Lu2Co3Al (R-3m) by r2SCAN => ΔE<sub>f</sub> -0.30 eV/atom
SrPdP (P-6m2), neutral Pd interstitial, 24-atom cell, from the pure elements by HSE06 (remark: doubtful: it includes the strain energy of another functional's geometry) => defect formation enthalpy ΔH<sub>f</sub> 0.43 eV
monoclinic Nb<sub>2</sub>CaF<sub>12</sub> (C2, monoclinic) by r²SCAN+rVV10 and r²SCAN (remark: signs depend on the cell's orientation) => piezo coefficient d34 -1.7 pC/N, piezo coefficient d36 0.1 pC/N
trigonal Cs<sub>3</sub>Sb<sub>2</sub>Cl<sub>9</sub> (P321, trigonal) by LAK => cell parameter a 7.586 Å, unit-cell edge length c 9.344 Å [experimental value: a = 7.633, c = 9.345 Å (diffraction)]
tetragonal Fe<sub>3</sub>N<sub>2</sub> (I4/mmm, tetragonal), AFM stacking of FM (110) layers by PBEsol+SOC => calculated energy band gap 0.00 eV
trigonal Ru<sub>2</sub>SrO<sub>6</sub> (P-31m, trigonal), neutral Ru-site vacancy (V<sub>Ru</sub>), ruthenium-rich environment by r2SCAN => defect formation enthalpy ΔH<sub>f</sub> 6.21 eV
Cs2Co3S4 (Ibam) by r2SCAN => shear modulus 19.8 GPa, tensile modulus 49.6 GPa, negative ratio of transverse to axial strain 0.26, ρ 4.29 g/cm3, bulk modulus B 33.7 GPa, universal anisotropy index A^U 0.13
tetragonal ZnPd<sub>6</sub>Nb (P4/mmm, tetragonal) by r2SCAN => plasma frequency ω<sub>p</sub> 3.4 eV, v<sub>F</sub>,rms 0.42 ×10⁶ m/s, logarithmic average phonon frequency ω<sub>log</sub> 13 meV, α²F(ω)/ω-weighted RMS phonon energy 16 meV, λ⟨ω²⟩ 48 meV², phonon energy at 50% of the integrated e-ph coupling strength λ 14 meV
orthorhombic ThK<sub>5</sub>F<sub>9</sub> (Cmc2<sub>1</sub>, orthorhombic) by r2SCAN => thorium electric field gradient (V<sub>zz</sub>) -16.9 ×10²¹ V/m², asymmetry parameter η of the Th EFG tensor 0.49, unsigned quadrupole coupling constant (QCC) of Th 1271 MHz, highest-frequency Th NQR line 366 MHz
orthorhombic Ga<sub>5</sub>Ca<sub>3</sub> (Cmcm, orthorhombic), n-type carriers by r²SCAN+SOC (remark: The undoped crystal's own electrons and holes change the coefficient by 10 μV/K or more up to 10²¹ per cm³ at 300 K, up to 10²¹ at 600 K and up to 10²¹ at 900 K, and the second set's often at heavier doping and lower temperature too. Those values, of which some even have their sign reversed, hang on the overlap, and on giving electrons and holes the same relaxation time. r2SCAN can close a real gap. HSE06 gives these bands no gap) => S at carrier concentration 1e+18 cm⁻³ and T = 600 K 12 uV/K, S at carrier concentration 1e+19 cm⁻³ and T = 600 K 12 uV/K, S at carrier concentration 1e+20 cm⁻³ and T = 600 K 13 uV/K
tetragonal VHf<sub>5</sub>Si<sub>4</sub> (P4/m, tetragonal) by r2SCAN => shear modulus 110 GPa, tensile modulus 266 GPa, negative ratio of transverse to axial strain 0.21, ρ 10.2 g/cm3, bulk modulus B 151 GPa, universal anisotropy index A^U 0.25
rock salt AmN by r2SCAN => L* 53, CIELAB a* 1, b* value -11, C*<sub>ab</sub> 11